DFT results

TlAgRe2O8 [C2/m, #12] | r2SCAN+rVV10 | occupation n_5d per Re atom: 3.9 | occupied Re 5d band center relative to the valence band maximum: -5.37 eV | occupation n_2p per O atom: 4.7 | occupied O 2p band center relative to the valence band maximum: -3.22 eV
Sc4ZrP5 [P63/mmc, #194] | r²SCAN | V/N: 18.8 Å3/atom
Pd2Cu8AgAu13 [Cmm2, #35], (001) face, slab: large | RPBE | oxygen adsorption energy calculated with the RPBE functional: 2.60 eV | ΔE_ads(OOH) at the RPBE level: 4.30 eV | DFT-RPBE adsorption energy of atomic oxygen minus that of OOH: -1.70 eV
PrSF [P4/nmm, #129], 300 K | r²SCAN | κph: 5.5 W m⁻¹ K⁻¹ | phonon thermal conductivity of the isotopically pure crystal: 5.5 W m⁻¹ K⁻¹ | κL at 100 nm grain size: 3.9 W m⁻¹ K⁻¹ | thermal diffusivity due to phonons: 2.7 mm²/s | volumetric heat capacity at constant volume: 2.04 MJ/(m³ K) | heat-capacity-weighted anharmonic linewidth-to-frequency ratio in percent: 2.0
BaPd2Au [R-3m, #166] | r²SCAN | a: 4.667 Å | lattice parameter c: 15.71 Å | crystal density: 9.194 g/cm³ | mean nearest-neighbour distance: 2.781 Å
LaCo4Si4 [I4/m, #87] | r²SCAN | principal EFG component Vzz at the La site: 10.6 ×10²¹ V/m² | asymmetry parameter of the electric field gradient at La: 0.13 | magnitude of the La quadrupole coupling constant: 53.0 MHz | position of the highest-frequency peak in the lanthanum NQR spectrum: 11.3 MHz | principal EFG component Vzz at the Co site: -5.17 ×10²¹ V/m² | asymmetry parameter of the electric field gradient at Co: 0.73
Al4SiC4 [P63mc] | r²SCAN | electronic band gap at 300 K from the r2SCAN meta-GGA: 1.20 eV; vs observed: band gap 2.4 eV (hexagonal, single crystal, UV-Vis-NIR transmittance)
BaCaAuP [F-43m, #216] | PBEsol | bulk modulus B0: 50 GPa
ordered Ba0.5Sr1.5NH [Cm, #8] | r²SCAN | ΔE_hull: 11 meV atom⁻¹ | cohesive energy: 3.44 eV atom⁻¹ | crystal density: 4.30 g/cm³
La2AgSi2 [C2/m, #12], (010) face, 8.9 Å thick | PET-OMAD-S (machine-learned potential) | surface formation energy: 1.06 J/m^2
TiRhPt3 [C2/m, #12] | r²SCAN | unscreened plasma energy of the conduction electrons: 3.22 eV | smallest principal value of unscreened ħω_p: 2.96 eV | total solar absorptance of an opaque surface: 34 % | visible light transmittance of a 10 nm film: 10 % | spectral width of the hyperbolic regime: 0.00 eV | average interband contribution to Im(ε) in the 800–2500 nm range: 61
ZnIn2SnSb4 [I-42m, #121] | HSE06 with spin–orbit coupling | Seebeck coefficient S of the undoped material at 300 K: -294 uV/K | Seebeck coefficient S of the undoped material at 600 K: -162 uV/K | Seebeck coefficient S of the undoped material at 900 K: -130 uV/K
ordered Sr0.75Ca0.25Rh2 [R3m, #160] | r²SCAN | total magnetic moment per atom: 0.19 μB per atom
Mg2GaPN4 [Pmn21, #31], H_i defect, at the defect's most favorable μ limit | r2SCAN with HSE06 band edges | formation energy with the Fermi level at midgap: 1.51 eV
Cd2VO3(PO4) [P21, #4] | HSE06 under pressure (with r2SCAN's cells and pressures) | HSE06 volume deformation potential of the minimum direct band gap: -0.82 eV
Cu2HgGeSe2S2 [Fmm2, #42], electrons in the conduction band | HSE06 with spin–orbit coupling | maximum PF/τ at 300 K: 1.8 ×10¹⁰ W/(m K² s) | maximum PF/τ at 600 K: 7.4 ×10¹⁰ W/(m K² s) | maximum PF/τ at 900 K: 16 ×10¹⁰ W/(m K² s)